Q: What does r2SCAN+rVV10 give for Sr3PuTe4 (space group P4/mmm)?
A: The computed fundamental gap including spin–orbit effects is 0.00 eV.

Task: estimate the r2SCAN result for HfPt4Zn2In (space group P4/mmm, #123).
Answer: computed fundamental gap including spin–orbit effects 0.00 eV

Task: estimate the r2SCAN result for Ta12P7 (space group P-6, #174).
Answer: computed fundamental gap including spin–orbit effects 0.00 eV

Task: estimate the r2SCAN+rVV10 result for Sr5YTe6 (space group C2/m, #12).
Answer: computed fundamental gap including spin–orbit effects 0.00 eV

Task: estimate the r2SCAN result for CoPt2 (space group Pnma, #62).
Answer: computed fundamental gap including spin–orbit effects 0.00 eV

Q: What does HSE06 give for a randomly substituted solid solution of As2Te0.722Se2.278 (space group C2/m, #12)?
A: The computed fundamental gap including spin–orbit effects is 0.92 eV, the computed minimum vertical gap between the valence and conduction bands is 1.08 eV and the computed band gap bowing parameter is 0.33 eV.

Task: estimate the r2SCAN+rVV10 result for LaSn2Se4 (space group Cmcm, #63).
Answer: computed fundamental gap including spin–orbit effects 0.00 eV

Task: estimate the r2SCAN result for Rh5IrPt4 (space group P4/mmm).
Answer: computed fundamental gap including spin–orbit effects 0.00 eV

Q: What does r2SCANh give for Ba8Cr7SbF40 (space group P1, #1)?
A: The computed fundamental gap including spin–orbit effects is 4.56 eV, the volumetric mass density is 4.88 g/cm3 and the energy above the convex hull of competing phases is 17 meV/atom.

Task: estimate the r2SCAN result for Zr3Fe8Ir (space group R3m, #160).
Answer: computed fundamental gap including spin–orbit effects 0.00 eV

Q: What does r2SCAN give for Ir2Pt (space group I4/mmm, #139)?
A: The computed fundamental gap including spin–orbit effects is 0.00 eV.

Experimentally, ZrTe5 (Cmcm) has a band gap of 0.04 eV (255 K, ARPES).
Q: What does HSE06 give for zirconium pentatelluride (ZrTe5) (space group Cmcm, #63)?
A: The computed fundamental gap including spin–orbit effects is 0.00 eV.

Task: estimate the HSE06 result for SrCaZn2Sn2 (space group P-3m1).
Answer: computed fundamental gap including spin–orbit effects 0.00 eV

Task: estimate the r2SCAN result for MgHf2S4 (space group C2/m, #12).
Answer: computed fundamental gap including spin–orbit effects 0.00 eV

Q: What does r2SCAN give for Sc4AuC2Bi (space group P-6m2, #187)?
A: The computed fundamental gap including spin–orbit effects is 0.00 eV.

Q: What does HSE06 give for a randomly substituted solid solution of LuV0.5P0.5O4 (space group I41/amd, #141)?
A: The computed fundamental gap including spin–orbit effects is 4.77 eV and the computed band gap bowing parameter is 5.94 eV.

Q: What does r2SCAN give for CaYAuSn (space group F-43m, #216)?
A: The computed fundamental gap including spin–orbit effects is 0.00 eV.

Q: What does HSE06 give for TaNbW2S8 (space group Pmm2, #25)?
A: The computed fundamental gap including spin–orbit effects is 0.00 eV.

Task: estimate the HSE06 result for La2GeTe (space group R-3m, #166).
Answer: computed fundamental gap including spin–orbit effects 0.00 eV

Q: What does r2SCANh give for Ba23SnN8F24 (space group Cm, #8)?
A: The computed fundamental gap including spin–orbit effects is 2.07 eV, the volumetric mass density is 5.05 g/cm3 and the energy above the convex hull of competing phases is 80 meV/atom.

Task: estimate the r2SCAN result for SrAu4Sn12 (space group Im-3, #204).
Answer: computed fundamental gap including spin–orbit effects 0.00 eV

Task: estimate the HSE06 result for HfZrTiNiPd3As4 (space group Pm, #6).
Answer: computed fundamental gap including spin–orbit effects 0.00 eV

Task: estimate the HSE06 result for ScAgSn (space group P-62m, #189).
Answer: computed fundamental gap including spin–orbit effects 0.00 eV

Task: estimate the r2SCAN result for Nb12RuAu3 (space group Pmmm, #47).
Answer: computed fundamental gap including spin–orbit effects 0.00 eV